Calculated properties

- BaTe₄Th (space group C2/m, monoclinic): r²SCAN+rVV10 formation energy -1.5 eV per atom
- Mo₂NbTa (space group P2/m, monoclinic): r²SCAN formation energy -0.1 eV per atom
- Al₂C₂Ti₃W (space group P3m1, trigonal): r²SCAN formation energy -0.7 eV per atom
- LuZrPt2Pb (space group P42/mnm), no spin: r²SCAN formation energy -1.0 eV per atom
- K₆Li₈Sb₃ (space group P-3m1, trigonal): r²SCAN formation energy -0.5 eV per atom
- Al₂MgSe₄ (space group R3m, rhombohedral): HSEsol formation energy -1.0 eV per atom
- Pb(HCO2)2 (space group P21/c): r²SCAN formation energy -1.0 eV per atom
- NbPSe (space group Immm, orthorhombic): r²SCAN formation energy -0.8 eV per atom
- Bi2CuO4 (space group P4/ncc): r²SCAN+rVV10 formation energy -1.2 eV per atom
- F₄KLu (space group Cmcm, orthorhombic): r²SCAN formation energy -3.9 eV per atom
- H₁₀K₂Mg₃Na₂ (space group I4/mmm, tetragonal): r²SCAN formation energy -0.3 eV per atom
- ThZn₂ (space group P6/mmm, hexagonal): r²SCAN formation energy -0.3 eV per atom
- Ge7Se6Br2 (space group R3m): r²SCAN+rVV10 formation energy -0.2 eV per atom
- black orthorhombic CsI₃Pb: r²SCAN formation energy -1.2 eV per atom [measured: formation enthalpy -538.9 kJ/mol, or -1.117 eV/atom (solution calorimetry in DMSO)]
- MgZn2Te3 (space group P3m1): PET-OMAD-S (machine-learned potential) formation energy -0.5 eV per atom
- B₄Li₃N₅ (space group Cm, monoclinic): r²SCAN+rVV10 formation energy -1.1 eV per atom
- BiCl₆NaRb₂ (space group R-3, rhombohedral): r²SCAN+rVV10 formation energy -1.9 eV per atom
- Li5Cu3Re8O32 (space group P2): r²SCAN formation energy -1.8 eV per atom
- As₂K₂Pd (space group Cmcm, orthorhombic): r²SCAN+rVV10 formation energy -0.6 eV per atom
- CoGeMnRh (space group F-43m, cubic): r²SCAN formation energy -0.4 eV per atom
- Al₂As₂InSb (space group I-4m2, tetragonal): PET-OMAD-S (machine-learned potential) formation energy -0.2 eV per atom
- KNiHg8 (space group Fm-3m): r²SCAN formation energy 0.0 eV per atom
- Bi₂I₅LaTe₂ (space group Pm, monoclinic): HSE06+D3 formation energy -0.9 eV per atom
- Cs₂InNbSe₄ (space group C2, monoclinic): r²SCAN+rVV10 formation energy -1.1 eV per atom
- cubic CdSe (space group F-43m, cubic): revTPSS formation energy -0.5 eV per atom [measured: CdSe (α, P63mc): formation enthalpy -136.6 kJ/mol (298.15 K, emf)]
- Fe₂NaO₃ (space group P2, monoclinic): r²SCAN+U formation energy -1.6 eV per atom
- IrNbPtRu (space group P4mm, tetragonal): r²SCAN formation energy -0.2 eV per atom
- AuAg2In (space group P3m1): PBEsol formation energy 0.0 eV per atom
- MnRhZn (space group I4mm, tetragonal): r²SCAN formation energy -0.4 eV per atom
- perovskite-type NbO₃Rb (space group Amm2, orthorhombic): r²SCAN+rVV10 formation energy -2.8 eV per atom
- CNTiV (space group P4/mmm, tetragonal): PBE (remark: doubtful: it includes the strain energy of another functional's geometry) formation energy -1.0 eV per atom
- AcPd3 (space group Pm-3m): r²SCAN formation energy -0.8 eV per atom